Simulation summary

Compound & Space group & Case & Functional & Remark & Result & experiment \\
\hline
D03 triiron silicide & - & collinear AFM, moments changing sign from one (110) plane to the next & PBEsol & - & net magnetic moment 0.00 μB/atom & Fe3Si (Fm-3m): net moment = 1.2 μB/atom (roughly) \\
Hf₃Se₄ & P6₃/m & - & r2SCAN & - & states at the Fermi level 0.20 per eV per atom & - \\
Ca₃C₃Se & P6̄m2 & electron carriers & r2SCAN+SOC & - & Seebeck coefficient at 300 K (doping 1e+18 per cm³) -675 μV/K; Seebeck coefficient at 300 K (doping 1e+19 per cm³) -477 μV/K; Seebeck coefficient at 300 K (doping 1e+20 per cm³) -282 μV/K; Seebeck coefficient at 300 K (doping 1e+21 per cm³) -108 μV/K & - \\
Sn₂CdS₂Se & P3m1 & - & r2SCAN & doubtful: the gap is so narrow that the bands may be inverted & mean electron effective mass 0.24 m_e & - \\
CoRhTeO₆ & P3̄1c & - & r2SCAN+U & - & site moments (Co) 2.69 μB; site moments (Rh) 0.43 μB; site moments (O) 0.10 μB & - \\
KCrS2O8 & P-3 & - & MACE-MPA-0 (machine-learned potential) & without LO-TO splitting & highest zone-center phonon frequency 1171 cm-1 & - \\
RbDyO2 & R-3m & Mn on Dy's site, in the growth that favours it most & r2SCAN with HSE06 band edges & - & formation energy with Fermi level at valence band top (charge -1) 4.21 eV & - \\
triiron tetrasulfide (Fe₃S₄) & R3̄m & - & rVV10+SOC & doubtful & density of states within about 0.2 eV of the Fermi level 1.268 states/eV per atom; largest spin moment on one atom 2.704 μB; largest orbital moment on one atom, in size 0.086 μB & Fe3S4 (Fd-3m): ordered moment = 3 μB (for Fe, 10 K, neutron powder diffraction) \\